DFT results

At the r2SCAN+rVV10 level, HgGa₂GeAs₄ in I4̄2m shows a bulk modulus K of 69 GPa.
According to r2SCAN meta-GGA, Mg₆In₂Sn in P4₂/mnm has a NN Mg–Sn separation of 3.06 Å and a NN Mg–In separation of 3.10 Å.
According to GGA-PBEsol, Sr₂Fe₂OS₂F₂ in I4/mmm has a cell volume per atom of 15 A^3/atom. In experiments on Sr2Fe2OS2F2 (I4/mmm), the volume is 16.32 Å³/atom (293 K, diffraction).
At the r2SCAN meta-GGA level, WN in Pm-3m shows a bulk modulus K of 374 GPa. Experimentally, WN (P-6m2) has a bulk modulus of 342 GPa (powder, hydrostatic volume compression).
According to r2SCAN meta-GGA, ordered NbW₁.₅Mo₀.₅ in Imma has a mean atoms-in-molecules (AIM) basin volume for Nb of 14.0 Å3, a mean atoms-in-molecules (AIM) basin volume for W of 18.4 Å3 and a mean atoms-in-molecules (AIM) basin volume for Mo of 15.6 Å3.
At the r2SCAN+rVV10 level, C20H18N4O12S2 in P-1 shows a hole effective mass at 3 degrees from the crystallographic a direction of 4.5 m0 and an effective hole mass at 4 degrees from the direction perpendicular to the a–c plane of 6.5 m0.
According to r2SCAN meta-GGA, Nb₆Pt₇ in R3̄m has an electronic density of states near the Fermi level (within about 0.4 eV) of 0.829 states/eV per atom.
According to HSE06 with r2SCAN's spin-orbit shift, a vertical HgI₂/HfNCl heterostructure of monolayers has a calculated bandgap of HfNCl of 3.37 eV and a calculated bandgap of HgI₂ of 2.56 eV.
According to r2SCAN meta-GGA, interstitial W (Wᵢ) diffusion in diamond-cubic carbon (net charge 0) has an activation energy for 3D migration of 4.09 eV.
At the r2SCAN with HSE06 band edges level, K on Ba's site in Ba4TiN4 in P-1 (site 2i at 0.25 0.73 0.46) shows an acceptor level (0/−1) above E_v of 0.02 eV and an acceptor level (0/−1) below E_c of 1.65 eV.
According to r2SCAN+rVV10, non-crystalline germanium-antimony-selenium (38 at.% Ge, 25 at.% Sb and 37 at.% Se) (remark: a learned potential made the glass; this method failed its lab check; its conductivities tend to be low) has a thermal conductivity (Allen-Feldman, 300 K) of 0.181 W/m·K and a coefficient of thermal diffusivity at room temperature of 0.127 mm²/s.
According to r2SCAN meta-GGA, barium carbide in I4̄m2 has a heat of formation of 0.1 eV/atom. Measurements on BaC2 (I4/mmm) find a formation enthalpy of -17.7 kcal/mol (298 K).
According to r2SCAN meta-GGA, Li5Cu2Al2 in P-3m1 has a bulk modulus K of 45 GPa.
At the HSE06 hybrid DFT level, CaC2-II in C2/c shows a calculated smallest valence-to-conduction band separation at the same k-point of 4.03 eV.
According to r2SCAN+rVV10, AlWO₄(201̄) covered by BaZrO₃(110) has a W_sep of 0.83 J/m², a minimum distance across the interface d_min of 1.81 Å and a dipole potential step across the interface of -0.63 eV.
According to PBEsol+DMFT, ZrCrSb in Pnma (+1.6% uniaxial strain along [010], other dimensions held) has a largest local d moment surviving at long times in the paramagnet of 3.657 Bohr magnetons and a largest instantaneous d-electron local moment of 3.879 Bohr magnetons.
According to r2SCAN meta-GGA, Sn3SbTe2 in Pnma has a bulk modulus K of 40 GPa.
According to r2SCAN+rVV10, K₃La₃SnS₈ in R3̄m has a calculated bandgap of 1.2 eV.
According to r2SCAN with HSE06 band edges, a Cl atom occupying an O lattice site (Cl_O) in Sr₂ZrO₄ in Pbam (site 4g at 0.21 0.05 0) (remark: further charges may be stable) has a luminescence band width at room temperature for capture of a hole by the defect with charge 0 of 0.66 eV.
According to HISS, Ba₂Sr₃Pd in C2/m has a calculated bandgap of 0.0 eV.
According to r2SCAN+rVV10, C10H8AgN3O2 in P2/c (remark: has imaginary modes) has a minimum phonon frequency (negative if imaginary) of -46 cm⁻¹ and an ω_max of 3184 cm⁻¹.
At the r2SCAN meta-GGA level, Mg₃PdAg in Cmcm shows a cell volume per atom of 18 A^3/atom.
At the r2SCAN meta-GGA level, Ba₂ZnAl₂ in Immm shows an ε_2 at 3 eV excluding the intraband (Drude) term of 12 and an ε_2 at 5 eV excluding the intraband (Drude) term of 5.1.
At the r2SCAN+rVV10 level, W substituting for Si in orthorhombic SiS2 in Ibam (1 in 16) shows a lattice constant a of 5.515 Å, a length of lattice vector b of 9.585 Å, a c lattice constant of 5.566 Å, an average bond length at the dopant site (4 nearest neighbors) of 2.262 Å and a change in average atomic volume of 0.859 %.